First-principles data

Crystal  Symmetry  System  Functional  Remark  Result  experimental value
pyrochlore calcium pyrotantalate  -  -4.5% uniaxial strain along [111], other dimensions held  B3LYP+SOC  -  theoretical Eg^dir 3.970 eV; strain energy Es 27.67 meV per atom; σ (uniaxial, tension positive) -15.36 GPa  -
orthorhombic Ag2GeSSe2  Cmc2_1  -  DFT-HSE06  -  theoretical Eg^dir 1.333 eV  -
RbNbSe3  Cmc21  +1% biaxial strain in the (001) plane  DFT-r2SCAN  doubtful: the gap is so narrow that the bands may be crossed or inverted  theoretical Eg^dir 0.141 eV  -
rhombohedral HgMg3S3Te  R3m  -  DFT-r2SCAN  -  theoretical Eg^dir 0.679 eV  -
monoclinic C3H4I2O2  P2_1/c  at 1.5 GPa  DD-RSH-CAM  -  theoretical Eg^dir 5.151 eV  -
tetragonal Ca3BeN2O  P4/mmm  -  B3LYP  -  theoretical Eg^dir 2.878 eV  -
trigonal In7GaTe3Se5  P3m1  -  r2SCAN+D3(BJ)  -  theoretical Eg^dir 0.386 eV  -
trigonal HgMg5Se4Te2  P3m1  -  DFT-PBEsol  -  theoretical Eg^dir 0.518 eV  -
(100)-oriented tetragonal ordered Ba0.5Ca0.5Te2 surface  P4/nbm  13.8 Å film  DFT-HSE06  -  theoretical Eg^dir 1.755 eV  -
orthorhombic silver orthothiophosphate (Ag3PS4)  Pmn2_1  +1% biaxial strain in the (100) plane, other dimensions held  HISS  -  theoretical Eg^dir 2.730 eV  unstrained Ag3PS4 (Pmn21): band gap 2.43 eV (powder, diffuse reflectance)
(100)-oriented tetragonal LiSrBi surface  P4/nmm  7.2 Å film  DFT-PBEsol  -  theoretical Eg^dir 0.462 eV  -
cubic magnesium dioxide (MgO2)  Pa-3  -  DFT-PBEsol  -  theoretical Eg^dir 3.999 eV  MgO2 (Pa-3): optical gap 4.41 eV (nanostructure, UV-Vis absorption)